According to LDA, RbAgSeTe2 [C2/c] (remark: doubtful: it includes the strain energy of another functional's geometry) has an E_f of -0.3 eV/atom.
According to r²SCAN+rVV10, NiCuYS4 [#69] has an E_f of -0.9 eV/atom.
At the r²SCAN level, WTa15 [#221] shows an E_f of 0.0 eV/atom.
According to r²SCAN+rVV10, TaBa4P4 [#137] has an E_f of -1.2 eV/atom.
According to r²SCAN+rVV10, TiLaTe3 [#12] has an E_f of -1.3 eV/atom.
At the r²SCAN+rVV10 level, Sn2KCs2Cl7 [#139] shows an E_f of -1.7 eV/atom.
According to r²SCAN, Rb2PdF2Br2 [Pmm2] has an E_f of -1.9 eV/atom.
According to r²SCAN+rVV10, 1T-tantalum(IV) sulfide (ISPIN = 1) has an E_f of -1.2 eV/atom. As measured, TaS2 (P63/mmc) has a formation enthalpy of -354 kJ/mol (powder, Kubaschewski's thermochemical tables).
According to rVV10, lithium metasilicate [#36] has an E_f of -2.7 eV/atom. When Li2SiO3 (Cmc21) is measured, the formation enthalpy is -381.2 kcal/mol, or -2.755 eV/atom (single crystal, 298 K).
According to r²SCAN, LaSO4Br [#12] has an E_f of -2.3 eV/atom.
At the r²SCAN+rVV10 level, SnGeSi4 [Cm] (remark: doubtful: it includes the strain energy of another functional's geometry) shows an E_f of 0.1 eV/atom.
At the MACE-MPA-0 (machine-learned potential) level, LiAu6V [#123] shows an E_f of -0.1 eV/atom.
According to r²SCAN, CsUO3 [Pm-3m] has an E_f of -3.1 eV/atom.
At the BEEF-vdW level, MoPtGe [P21/m] shows an E_f of -0.1 eV/atom.
According to HSE06, InRh2Ta2 [#139] has an E_f of -0.6 eV/atom.
According to r²SCAN, V-phase Ni4Ti4Si7 has an E_f of -0.7 eV/atom.
According to r²SCAN, SnZn2Rh4Fe [#123] has an E_f of -0.5 eV/atom.
At the optB88-vdW level, ZrHf2Ru3 [P4/mmm] (remark: doubtful: it includes the strain energy of another functional's geometry) shows an E_f of -0.8 eV/atom.
At the r²SCAN+rVV10 level, C4H5AgN4S2 [P-1] shows an E_f of 0.0 eV/atom.
At the PBEsol level, Ca2Zn3Al [Cm] shows an E_f of -0.3 eV/atom.
At the r²SCAN level, Zr2LuAs3 [#194] shows an E_f of -1.4 eV/atom.
At the r²SCAN level, β-osmium tetraphosphide shows an E_f of -0.5 eV/atom.
According to PET-OMat-S (machine-learned potential), TiYB4 [#47] (periodic 1/1 multilayer) has an E_f of -0.7 eV/atom.
According to r²SCAN, Pt6Al7InSi [P1] has an E_f of -0.9 eV/atom.
At the r²SCAN-L level, BaAgBr6 [R-3m] (remark: doubtful: it includes the strain energy of another functional's geometry) shows an E_f of -1.1 eV/atom.
According to RPA@r²SCAN, SrNiSi2 [Cmcm] has an E_f of -0.5 eV/atom.
At the r²SCAN level, Ba8Au3N [C222] shows an E_f of -0.5 eV/atom.
At the r²SCAN+rVV10 level, FeNdTe3 [#129] shows an E_f of -0.9 eV/atom.
At the r²SCAN level, Zn5Co2Y [#71] shows an E_f of -0.1 eV/atom.
At the r²SCAN level, Ti3Zr2Hf2 [#12] shows an E_f of 0.1 eV/atom.
According to LAK, H4SnNCl3 [#146] has an E_f of -0.9 eV/atom.
According to rev-vdW-DF2, TiSBr [#59] has an E_f of -1.4 eV/atom.